Mg$_{2}$PdSi$_{2}$ (space group P4/mbm, No. 127) was studied in DFT-r2SCAN, where its ΔE$_{hull}$ equals 43 meV per atom, its atomisation energy per atom equals 3.73 eV per atom, its N(E$_{F}$) equals 0.30 per eV per atom, its Sommerfeld constant without mass enhancement equals 3.50 mJ/(mol K²) and its ρ$_{calc}$ equals 4.19 g/cm^3. Within DFT-r2SCAN, Ti$_{4}$Cr$_{9}$ (space group R$\bar{3}$m, No. 166) is found to have a ΔE$_{hull}$ of 156 meV per atom, an atomisation energy per atom of 3.70 eV per atom, a N(E$_{F}$) of 0.59 per eV per atom, a Sommerfeld constant without mass enhancement of 18.2 mJ/(mol K²) and a ρ$_{calc}$ of 6.37 g/cm^3. In the lab, LiRh (P-6m2) shows a Sommerfeld coefficient of 7.2 mJ/(mol K²) (at low temperatures, from the specific heat, on single crystals). Within PBEsol+DMFT, LiRh (space group P$\bar{6}$m2, No. 187) is found to have an electronic specific-heat coefficient γ of 5.154 mJ/(mol K²). La2MgIrO6 (space group R-3) was studied in DFT-r2SCAN, where its ΔE$_{hull}$ equals 7 meV per atom, its atomisation energy per atom equals 6.14 eV per atom, its N(E$_{F}$) equals 0.17 per eV per atom, its Sommerfeld constant without mass enhancement equals 3.9 mJ/(mol K²), its ρ$_{calc}$ equals 7.95 g/cm^3 and its spin-orbit-corrected formation energy per atom equals -2.784 eV per atom. Within DFT-r2SCAN, ZrRh4Si2 (space group Pnma) is found to have a ΔE$_{hull}$ of 0.0 meV per atom, an atomisation energy per atom of 6.25 eV per atom, a N(E$_{F}$) of 0.45 per eV per atom, a Sommerfeld constant without mass enhancement of 7.35 mJ/(mol K²) and a ρ$_{calc}$ of 9.32 g/cm^3. Within DFT-r2SCAN, Nb$_{5}$Ir$_{7}$ (space group Pmm2, No. 25) is found to have a ΔE$_{hull}$ of 96 meV per atom, an atomisation energy per atom of 7.36 eV per atom, a N(E$_{F}$) of 0.88 per eV per atom, a Sommerfeld constant without mass enhancement of 24.8 mJ/(mol K²), a ρ$_{calc}$ of 16.07 g/cm^3 and a spin-orbit-corrected formation energy per atom of -0.524 eV per atom. Experimentally, MoSi2 (I4/mmm) has a Sommerfeld coefficient of 0.57 mJ/(mol K²) (low-temperature specific heat). Within PBEsol+DMFT at 600 K with a fixed double counting, alpha-molybdenum disilicide (MoSi2) is found to have a magnetic-ion share of the DMFT DOS at the gap edge where that share is smaller (0 if gapless or if a wide band sets the gap) of 0.00 % and an electronic heat capacity coefficient by DMFT of 0.57 mJ/(mol K²). PdSn4As2 (space group C2/m) was studied in r2SCAN+rVV10, where its ΔE$_{hull}$ equals 70 meV per atom, its atomisation energy per atom equals 3.63 eV per atom, its N(E$_{F}$) equals 0.24 per eV per atom, its Sommerfeld constant without mass enhancement equals 3.99 mJ/(mol K²), its ρ$_{calc}$ equals 6.90 g/cm^3 and its spin-orbit-corrected formation energy per atom equals -0.138 eV per atom. Within PBEsol+DMFT, dinickel phosphide (Ni2P) (space group Fm$\bar{3}$m, No. 225) is found to have an electronic specific-heat coefficient γ of 6.501 mJ/(mol K²). LaMg$_{2}$Au$_{2}$Zn$_{2}$ (space group R$\bar{3}$m, No. 166) was studied in DFT-r2SCAN, where its ΔE$_{hull}$ equals 40 meV per atom, its atomisation energy per atom equals 2.98 eV per atom, its N(E$_{F}$) equals 0.66 per eV per atom, its Sommerfeld constant without mass enhancement equals 10.92 mJ/(mol K²), its ρ$_{calc}$ equals 8.06 g/cm^3 and its spin-orbit-corrected formation energy per atom equals -0.553 eV per atom. Within r2SCAN+rVV10, Y$_{8}$Ge$_{3}$Te$_{5}$ (space group R$\bar{3}$m, No. 166) is found to have a ΔE$_{hull}$ of 0.0 meV per atom, an atomisation energy per atom of 5.22 eV per atom, a N(E$_{F}$) of 0.26 per eV per atom, a Sommerfeld constant without mass enhancement of 9.8 mJ/(mol K²), a ρ$_{calc}$ of 5.85 g/cm^3 and a spin-orbit-corrected formation energy per atom of -1.497 eV per atom. CrCo$_{5}$ (space group P4/mmm, No. 123) was studied in PBEsol+DMFT, where its electronic specific-heat coefficient γ equals 50.940 mJ/(mol K²). In experiments on CdGeP2 (I-42d), the linear thermal expansion coefficient is 3.2 10⁻⁶/K (300 K) and the standard entropy is 135.6 J/(mol K). Within PET-OMAD-S (machine-learned potential), cadmium germanium phosphide chalcopyrite (CdGeP2) is found to have a min. optical phonon freq. at Γ (imag. as negative) of 57.88 1/cm, an average linear thermal expansion coefficient at 300 K of 5.131 10⁻⁶/K, a thermodynamic Grüneisen parameter γ$_{th}$ at 300 K of 0.656, a constant-pressure heat capacity at 300 K of 89.64 J/(mol K) and a S(298.15 K) of 123.12 J/(mol K). Within r2SCAN, harmonic, at constant volume, AcHO (space group R$\bar{3}$m, No. 166) is found to have an isochoric heat capacity at 298 K from r2SCAN harmonic lattice dynamics of 52.5 J/(mol K). Within r2SCAN+rVV10, K3AcBi2S6 (space group C2/m) is found to have a 50 K vibrational entropy of 64 J/(mol K), a 100 K vibrational entropy of 174 J/(mol K), a 200 K vibrational entropy of 342 J/(mol K), a 298 K vibrational entropy of 452 J/(mol K), a 600 K vibrational entropy of 656 J/(mol K) and a 1000 K vibrational entropy of 809 J/(mol K). Within DFT-r2SCAN, Mg$_{5}$ZrAg$_{4}$ (space group P4/mmm, No. 123) is found to have a ΔE$_{hull}$ of 23 meV per atom, an atomisation energy per atom of 2.72 eV per atom, a N(E$_{F}$) of 0.37 per eV per atom, a Sommerfeld constant without mass enhancement of 8.7 mJ/(mol K²) and a ρ$_{calc}$ of 5.64 g/cm^3.